silicon dioxide in #70
functional: r²SCAN
highest zone-centre vibrational wavenumber excluding the longitudinal-optical (LO) shift: 1246 cm-1
relative contribution of the most intense infrared peak in the range 770–1250 cm⁻¹ to the total intensity of the whole spectrum: 22 %
maximum IR mode intensity (770–1250 cm⁻¹): 549 km/mol per formula unit
total IR intensity per unit volume between 770 and 1250 cm⁻¹: 53.56 km/mol per Å³
frequency of the strongest IR mode between 770 and 1250 cm⁻¹: 1078 cm-1
measured: SiO2 (rutile (stishovite), P42/mnm): highest zone-centre phonon 967 cm⁻¹ (Raman scattering)

Mg4Nb2O9 (magnesium niobium oxide) in #165
functional: r²SCAN
highest zone-centre vibrational wavenumber excluding the longitudinal-optical (LO) shift: 807 cm-1
position of the strongest Raman peak between 700 and 1400 cm⁻¹: 807 cm-1
scattering efficiency S of the strongest band at Raman shifts from 700 to 1400 cm⁻¹: 190.6 10⁻⁹ per cm and steradian
fraction of the full spectrum's integrated Raman intensity due to the strongest line from 700 to 1400 cm⁻¹: 39 %
total Raman efficiency S_tot in the 700–1400 cm⁻¹ window without LO lines: 190.6 10⁻⁹ per cm and steradian